Calculated properties

ZnNiScO4 in C2/c by HSE → largest magnitude of the magnetisation integrated over one Ni-centred atomic sphere 0.93 Bohr magnetons, largest magnitude of the magnetisation integrated over one O-centred atomic sphere 0.10 Bohr magnetons
Sc3Se4 in No. 65 by r²SCAN → L* 59, a* coordinate in CIELAB color space -5, CIELAB b* (+ yellow, − blue) -8, C*ab 9
Na2PtO2 in No. 71 by r²SCAN → √⟨u_a²⟩ of Na at 298 K 0.112 Å, rms vibrational amplitude of Na in the b direction at 298 K 0.101 Å, rms thermal displacement of Na atoms parallel to c at 298 K 0.114 Å, √⟨u_a²⟩ of Pt at 298 K 0.063 Å, rms vibrational amplitude of Pt in the b direction at 298 K 0.082 Å, rms thermal displacement of Pt atoms parallel to c at 298 K 0.081 Å
Ti3RhC in No. 63 by r²SCAN → ρλ along the worst axis 17.1 ×10⁻¹⁶ Ω m²
LiAsSe2 in P1 by r²SCAN → hull distance 12 meV atom⁻¹, cohesive energy (E_coh) 3.00 eV/atom, density 4.43 g/cm³
Ni3Cu2Zn2 in No. 12 by r²SCAN → elastic constant C11 265 GPa, elastic constant C12 147 GPa, elastic constant C13 103 GPa, elastic constant C22 217 GPa, elastic constant C23 144 GPa, elastic constant C33 249 GPa
MgTiCu4 in Cmmm by r²SCAN → volume 13.3 Å³ per atom
RbBaTaO4 in No. 11 by r²SCAN+rVV10 → shortest Ta–O distance 1.84 Å, shortest Ba–O distance 2.62 Å, shortest Rb–O distance 2.76 Å
hexagonal MoS2 (0001) grown on cubic ZrO2 (111) by r²SCAN+rVV10 with HSE06 band edges → VBM of MoS2 relative to ZrO2 2.23 eV, CBM of MoS2 relative to ZrO2 -1.32 eV
AcH2I in No. 164 by HSE → theoretical 1L band gap 3.65 eV
Ga3AlO6 in P-1, Mg on Ga's site, site 2i at 0.08 0.32 0.19 by r²SCAN with HSE06 band edges (remark: further charges may be stable) → number of unpaired spins in charge state 0 1, number of unpaired spins in charge state -1 0.00
Sn3PO4F3 in No. 146 by B1WC → theoretical direct band gap 4.991 eV [experiment: optical gap 4.31 eV (at room temperature, by diffuse reflectance, on a powder)]
Ba7Fe5Ge2O20 in No. 166 by r²SCAN+U → volume 13.9 Å³ per atom
Sn2Pb2CGe3 in No. 25 by GGA-PBEsol → lowest optical phonon frequency at Γ (imaginary shown as negative) 28.58 cm⁻¹
SrEuSi2N4 in No. 82 by r²SCAN → valence-band effective DOS at 300 K 3.3e+21 cm^-3, separation of the two highest valence bands in the VBM spin channel 0.00 eV, splitting between the highest spin-up and highest spin-down valence states 2.13 eV
Zr3Co7Ni2 in No. 166 by r²SCAN + spin-orbit coupling → orbital moment per Ni atom (M ∥ c) 0.008 Bohr magnetons, m_orb(Ni) for M ∥ a 0.003 Bohr magnetons
B2CS in I-42d, (110) surface, 5.8 Å film by GW (G₀W₀@PBEsol) → theoretical band gap Eg 2.21 eV
NbRh2Al in No. 123 by r²SCAN → lowest optical phonon frequency at Γ (imaginary shown as negative) 132.7 cm⁻¹
Pb2Mg(BO3)2 in No. 12 by r²SCAN → electric field gradient Vzz at B 2.70 ×10²¹ V/m², boron electric field gradient (EFG) asymmetry parameter 0.02, B quadrupolar coupling constant CQ (absolute value) 2.65 MHz, frequency of the uppermost B NQR line 1.32 MHz
Rh7Ga in No. 225, cadmium substituting for gallium (CdGa), on 1 of 4 sublattice sites by GGA-PBEsol → density of states within about 0.4 eV of the Fermi energy 1.053 states/eV per atom
ZnGa3ON3 in P1, N on O's site, site 1a at 0.16 0.83 0.45 by DD-RSH-CAM (remark: further charges may be stable) → (0/−) level relative to the valence band maximum 0.75 eV, (0/−) level's depth below the conduction band minimum 2.46 eV
SrAlIrO6 in No. 149 by r²SCAN → Al quadrupolar coupling constant CQ (absolute value) 1.87 MHz, frequency of the uppermost Al NQR line 0.537 MHz, electric field gradient Vzz at O 7.21 ×10²¹ V/m², oxygen electric field gradient (EFG) asymmetry parameter 0.52, O quadrupolar coupling constant CQ (absolute value) 4.46 MHz, frequency of the uppermost O NQR line 1.28 MHz
ScMgNi5 in P-3m1 by r²SCAN → theoretical band gap Eg 0.00 eV
K2PbSe2O8 in No. 166 by RS-DDH → theoretical band gap Eg 6.71 eV